First-principles data

Task: estimate the r2SCAN result for Sc2MgPt2 (Immm).
Answer: computed energy gap 0.00 eV

Q: What does r2SCAN give for BaB₂O₃(OH)₂ (P2/c, #13)?
A: The elastic modulus c44 is 37.4 GPa, the elastic modulus c55 is 48.4 GPa, the elastic modulus c66 is 36.3 GPa, the elastic modulus c15 is -3.4 GPa, the elastic modulus c25 is -12.8 GPa and the elastic modulus c35 is 3.6 GPa.

Q: What does r2SCAN give for TiV2C (Cmcm)?
A: The spectral position of the reflectivity minimum is 410 nm and the dip reflectivity R_dip is 50 %.

Task: estimate the r2SCAN result for Er₆Cu₂Al (Immm, #71).
Answer: B_0 61 GPa

Q: What does EAM (force field) give for CoPdFe (Imm2, #44)?
A: The minimum optical phonon frequency ω_min at the Γ point (imaginary modes negative) is 135.5 1/cm.

Task: estimate the r2SCAN result for CoCr₂SeS₃ (Imm2, #44) (remark: without LO-TO splitting).
Answer: highest phonon wavenumber at q = 0 (without LO–TO splitting) 370 1/cm

Task: estimate the HSE06 + SOC result for BaAg₂SiSeS₃ (P1, #1).
Answer: relaxation-time-normalized electrical conductivity of the undoped crystal along its most conductive axis at 900 K 5.8e-05 ×10¹⁸ per Ω m s, second-highest principal conductivity over scattering time at 900 K without doping 4.7e-05 ×10¹⁸ per Ω m s and relaxation-time-normalized conductivity at 900 K (undoped, third-highest principal value) 3e-05 ×10¹⁸ per Ω m s

Q: What does r2SCAN+rVV10 give for the (0001) surface of PtSe2 (R-3m) (ending in Se over Pt, Se and Se, from the bulk band edges)?
A: The surface electron affinity χ is 4.89 eV.

Q: What does r2SCAN give for Ca₂Cu₂Ag (P4/mbm, #127)?
A: The ρλ figure of merit along the worst transport axis is 16.5 ×10⁻¹⁶ Ω m².

Q: What does r2SCAN give for barium pentafluoroaluminate (P2₁2₁2₁, #19)?
A: The r2SCAN E_g w/o SOC is 8.70 eV.

Q: What does r2SCAN with HSE06 band edges give for Li_Ca in calcium oxide (remark: further charges may be stable)?
A: The ZPL (e⁻ capture at q = 0) is 4.42 eV, the relaxation energy E_rel (electron capture, initial charge 0) is 0.89 eV, the avg. phonon energy (e⁻ capture at q = 0) is 52 meV, the lower-bound Huang-Rhys factor for capture of an electron by the defect with charge 0 is 17.1, the configuration-coordinate crossing-point barrier for electron capture by the 0 charge state is 3.48 eV and the PL peak position for radiative electron capture by the 0 charge state is 3.53 eV.

Q: What does PBEsol give for tetragonal lanthanum vanadate?
A: The average volume per atom is 14.9 Å3/atom.
As measured, LaVO4 (P21/c) has a volume of 13.90 Å³/atom (293 K, diffraction).

Q: What does PBEsol give for Ta6AgPd3 (Amm2)?
A: The minimum optical phonon frequency ω_min at the Γ point (imaginary modes negative) is 57.44 1/cm.

Task: estimate the r2SCAN result for HfCoSn (P6̄2m, #189).
Answer: T_N 315 K, magnetic ordering temperature in the mean-field approximation 488 K, T_CW -176 K, magnon bandwidth 499 meV and maximum magnon propagation speed 80 km s⁻¹

Task: estimate the r2SCAN result for ordered HgGeAs₀.₅P₁.₅(001) surface (C2, #5).
Answer: surface energy γ 0.57 J/m2

Q: What does HSE06 give for Sr₅Mn₂N₆ (C2/c, #15)?
A: The computed energy gap is 1.51 eV.

Task: estimate the SCAN result for Y5LiIn4 (P4/mmm) (at 4 GPa).
Answer: DOS near E_F (about ±0.2 eV) 0.614 states/eV per atom

Q: What does r2SCAN+rVV10 give for amorphous Zr60Nb40 oxide (remark: a learned potential made the glass)?
A: The ion-clamped dielectric constant is 4.86 and the static relative permittivity is 25.7.

Task: estimate the r2SCAN result for Ti₆Co₇Ga₁₆(100) surface (I4/mmm, #139).
Answer: surface energy γ 1.49 J/m2

Task: estimate the PBEsol result for SnIrF₆ (R3̄, #148) (with the lattice vectors of PbIrF₆).
Answer: minimum optical phonon frequency ω_min at the Γ point (imaginary modes negative) 81.75 1/cm

Task: estimate the r2SCAN result for Ni₄IrCu (C2/m, #12).
Answer: elastic modulus c11 389 GPa, elastic modulus c12 163 GPa, elastic modulus c13 136 GPa, elastic modulus c22 388 GPa, elastic modulus c23 129 GPa and elastic modulus c33 411 GPa

Task: estimate the vdW-DF-cx result for CaBi₂Te₄ (R3̄m, #166).
Answer: ΔE_f -0.62 eV atom⁻¹

Q: What does PBEsol give for Mo4Rh8Co3Ni (Cm) (+2% biaxial strain in the (010) plane)?
A: The DOS near E_F (about ±0.4 eV) is 0.842 states/eV per atom, the spin polarization near the Fermi level is -4.51 %, the highest spin magnetic moment among all atomic sites is 0.749 Bohr magnetons, the strain energy is 16.13 meV per atom and the mean biaxial stress (tension positive) is 9.483 GPa.

Q: What does rev-vdW-DF2 give for SrPt₃In₂ (P6/mmm, #191) (with the lattice vectors of SrPt₃Al₂)?
A: The minimum optical phonon frequency ω_min at the Γ point (imaginary modes negative) is 16.94 1/cm.